{"compound": "manganese cobalt germanide MnCo3Ge2", "space_group": "P-3m1", "system": "(10-12) surface plane", "method": "r2SCAN", "surface energy [J/m2]": 1.6}
{"compound": "amorphous Si82Y18 oxynitride with 39% N", "method": "r2SCAN+rVV10", "remark": "a learned potential made the glass", "site-averaged N Born charge [e]": -2.27, "site-averaged O Born charge [e]": -1.92, "site-averaged Si Born charge [e]": 3.21, "site-averaged Y Born charge [e]": 3.65}
{"compound": "HfNb4Mo", "space_group": "P4/mmm", "method": "PBEsol", "enthalpy of formation [eV per atom]": 0.0}
{"compound": "barium copper chloride Ba2CuCl6", "space_group": "P2_1/c", "method": "r2SCAN+U+rVV10", "mean Ba Bader volume [Å³]": 25.6, "mean Cu Bader volume [Å³]": 10.9, "mean Cl Bader volume [Å³]": 30.3}
{"compound": "La8GeSe4S3", "space_group": "R-3m", "method": "r2SCAN+rVV10", "DOS-weighted average of E − EF over occupied Ge 4p states [eV]": -1.68, "Se 4p electron count per atom (filled states)": 4.5, "DOS-weighted average of E − EF over occupied Se 4p states [eV]": -4.22, "S 3p electron count per atom (filled states)": 4.5, "DOS-weighted average of E − EF over occupied S 3p states [eV]": -4.67}
{"compound": "cesium mercury phosphide Cs4HgP2", "space_group": "R-3m", "system": "neutral Hg-on-P antisite, pure-element reservoirs, 28-atom supercell", "method": "HSE06", "remark": "doubtful: it includes the strain energy of another functional's geometry", "formation energy [eV]": 1.5}
{"compound": "Sr3RuFe2O9", "space_group": "P-3m1", "system": "-1% biaxial strain in the (11-20) plane", "method": "r2SCAN", "out-of-plane strain ε⊥ for the (11-20) orientation [%]": 0.589}
{"compound": "T1-pentamolybdenum trisilicide", "method": "r2SCAN", "volumetric expansion from zero-point vibrations relative to the static lattice [% of volume]": 0.38, "average atomic volume at room temperature [Å3/atom]": 14.32, "ρ(300 K) [g/cm³]": 8.17, "bulk modulus without zero-point or thermal effects [GPa]": 254, "modulus of hydrostatic compression at a temperature of 0 K [GPa]": 251, "modulus of hydrostatic compression at a temperature of 300 K [GPa]": 247, "experiment": "volume = 14.17 Å³/atom (diffraction), density = 8.14 g/cm³ (X-ray), bulk modulus = 242 GPa (single crystal, average of single-crystal elastic constants)"}